DFT results

- Y2IrRh [P4/mmm], substitutional platinum on the rhodium site (Pt_{Rh}), substitution level 1/8: r2SCAN+rVV10 substitution energy -0.76 eV
- Ca4Ga2Ge5 [P2/m]: DFT-r2SCAN nearest neighbours (Ga–Ga) 2.37 Å, nearest neighbours (Ga–Ge) 2.45 Å, nearest neighbours (Ge–Ge) 2.49 Å, nearest neighbours (Ca–Ge) 3.06 Å
- Ba2La3S6 [C2/m]: r2SCAN+rVV10 states at the Fermi level 0.31 per eV per atom
- AgAu2Zn3 [Cmmm]: DFT-r2SCAN colour CIELAB (L*) 87, colour CIELAB (a*) 3, colour CIELAB (b*) 6, colour CIELAB (C*) 7
- VFeZn [I4mm]: DFT-r2SCAN field gradient Vzz (V) -0.88 ×10²¹ V/m², field gradient's asymmetry (V) 0.00, quadrupole coupling size (V) 1.10 MHz, highest NQR line (V) 0.236 MHz, field gradient Vzz (Fe) -1.46 ×10²¹ V/m², field gradient's asymmetry (Fe) 0.00
- ScMg2Rh [P4mm]: DFT-r2SCAN colour CIELAB (L*) 76, colour CIELAB (a*) 3, colour CIELAB (b*) 1, colour CIELAB (C*) 3
- MnV(PO4)2F2 [P-1], temp. 300 K: r2SCAN+U lattice thermal conductivity 6.3 W/(m K), isotopically pure lattice thermal conductivity 6.3 W/(m K), lattice thermal conductivity in 100 nm grains 4.7 W/(m K), lattice thermal diffusivity 2.7 mm²/s, isochoric heat capacity 2.33 MJ/(m³ K), heat capacity weighted anharmonic linewidth percent of frequency 1.8
- rhombohedral tungsten disulfide, [1-100] axis strained uniaxially by -1.6%: r2SCAN+D3(BJ) energy relative to the unstrained cell 3.570 meV/atom, uniaxial stress, positive in tension -4.014 GPa
- YNbRh2Sb2 [Pmn21]: DFT-r2SCAN (remark: signs depend on the cell's orientation) Pockels coefficient (r23) -0.70 pm/V, Pockels coefficient (r42) -0.69 pm/V, Pockels coefficient (r33) 0.67 pm/V, Pockels coefficient (r13) 0.63 pm/V, Pockels coefficient (r51) 0.57 pm/V
- La2Zn2O5 [Pnma], gap: HSE06, wavelength: 589, thickness: 500: DFT-r2SCAN calculated Kane energy of the transition across the least direct gap 0.00 eV
- CaTiF5 (11-2) surface [C2/c], F-terminated, with F and F beneath, from the bulk band edges: DFT-HSE06 surface electron affinity 2.77 eV
- SrGeRuO6 [P-31c]: r2SCAN shifted to the HSE06 gap refractive index at long wavelengths 2.38, electronic permittivity 5.66, refractive index at 589 nm 2.43, birefringence at long wavelengths 0.341, birefringence at 589 nm 0.548, onset of direct absorption at 1 per μm 1.73 eV
- gadolinium oxide (Gd2O3) [Ia-3]: DFT-r2SCAN bulk over shear modulus 2.41, longitudinal sound speed 5.36 km/s, transverse sound speed 2.77 km/s, mean sound speed 3.10 km/s, Debye temperature 369 K, minimum lattice thermal conductivity 0.97 W/(m K); vs experiment: Gd2O3 (C2/m): Debye temperature = 362 K (polycrystal, from elastic constants, sonic resonance)
- Pt (100)/Cu3Au (100) junction: r2SCAN+rVV10 work of separation 4.30 J/m², shortest distance across 2.46 Å, contact potential 1.26 eV
- CaAs2 [P21/m]: r2SCAN with spin–orbit coupling (remark: The undoped crystal's own electrons and holes change the coefficient by 10 μV/K or more up to 10¹⁹ per cm³ at 300 K, up to 10¹⁹ at 600 K and up to 10²⁰ at 900 K, and the second set's often at heavier doping and lower temperature too. Those values, of which some even have their sign reversed, hang on the overlap, and on giving electrons and holes the same relaxation time. r2SCAN can close a real gap) undoped Seebeck coefficient with scattering by density of states (300 K) 55 μV/K
- SrCuAs (10-12)/Pb2ZrTiO6 (100) [perovskite (110)] junction: r2SCAN+rVV10 work of separation 1.58 J/m², shortest distance across 2.12 Å, interface dipole -0.29 eV